cubic Laves phase YAl2 | GGA-PBEsol | theoretical energy gap: 0.00 eV; vs experiment: band gap = 0 eV (a metal, no gap)
hcp Rh (space group P63/mmc), at 4 GPa | r²SCAN (remark: doubtful) | mean Fermi speed: 3.978 10⁵ m/s
Sr2CuInO3S (space group P4/nmm) | HSE | lowest ω_opt(Γ) (< 0 if imaginary): -50.76 1/cm
PtAu2Zn (space group P4mm), Hg substituting for Zn, 1 in 8 | HSE12s | average DOS within approximately ±0.4 eV of the Fermi level: 0.246 states/eV per atom
GaP(110) deposited on Ba2ZnBi2(011) | r2SCAN+rVV10 | work of separation: 0.85 J/m² | shortest interfacial contact distance: 2.32 Å | interface dipole (ID): 0.95 eV
Sc4AuSnO (space group Cmcm) | r²SCAN | density of states at the Fermi level with spin-orbit coupling: 0.54 per eV per atom
CrAs2 (space group P-6m2) | WC | V/N: 16.9 Å3/atom
CH5NaO6P2 (space group P21/c) | r2SCAN+rVV10 shifted to the HSE06 gap | direct absorption edge (α = 1 μm⁻¹): 8.16 eV | theoretical absorption threshold measured from the band-gap energy: 0.37 eV | direct absorption edge (α = 10 μm⁻¹): 9.05 eV | direct-transition absorption coefficient α(589 nm): 0.00 per μm | ideal solar conversion efficiency of a 0.5 micron thick PV cell without phonon-assisted absorption: 0.0 %
C12H8MnN4S2 (space group C2/c) | r2SCAN+rVV10 | enthalpy of formation: -0.03 eV per atom
ordered ScMg1.5Zn1.5 (space group R3m) | r²SCAN | scandium 3d occupation number per atom: 2.5 | band center ε_3d − EF of occupied Sc states: -1.59 eV | zinc 3d occupation number per atom: 10 | band center ε_3d − EF of occupied Zn states: -7.46 eV
Mo2TiVSe8 (space group Pmm2) | r2SCAN+D3(BJ) | V/N: 20.7 Å3/atom
Mn2FeIn (space group F-43m), using the Mn2FeAl cell parameters | r²SCAN | average DOS within approximately ±0.2 eV of the Fermi level: 1.110 states/eV per atom | mean Fermi speed: 2.588 10⁵ m/s | DOS spin polarization near EF: -61.99 % | largest on-site spin moment: 3.490 μB
BaSrZn2Ge2 (space group P-3m1) | r²SCAN | imaginary part of the dielectric constant due to interband transitions at 0.5 eV: 8.6 | imaginary part of the dielectric constant due to interband transitions at 0.75 eV: 10 | imaginary part of the dielectric constant due to interband transitions at 1 eV: 7.8 | imaginary part of the dielectric constant due to interband transitions at 1.25 eV: 11 | imaginary part of the dielectric constant due to interband transitions at 1.5 eV: 20 | imaginary part of the dielectric constant due to interband transitions at 2 eV: 19
In4SnSe8 (space group R3m), uniaxial [1-100] strain of +1.5% | PET-OMAD-S (machine-learned potential) | total energy per atom referenced to zero strain: 0.542 meV per atom | uniaxial stress σ (positive in tension): 0.473 GPa
LiV(PO4)F (space group P-1) | r2SCAN+U | main component Vzz of the EFG tensor at Li: 0.119 ×10²¹ V/m² | ηQ(Li): 0.30 | absolute value of eQV_zz/h at the lithium nucleus: 0.115 MHz | highest nuclear quadrupole resonance frequency of lithium: 0.058 MHz | main component Vzz of the EFG tensor at P: -1.38 ×10²¹ V/m² | ηQ(P): 0.23
CeIrGaH (space group P4/nmm) | r²SCAN | theoretical energy gap: 0.00 eV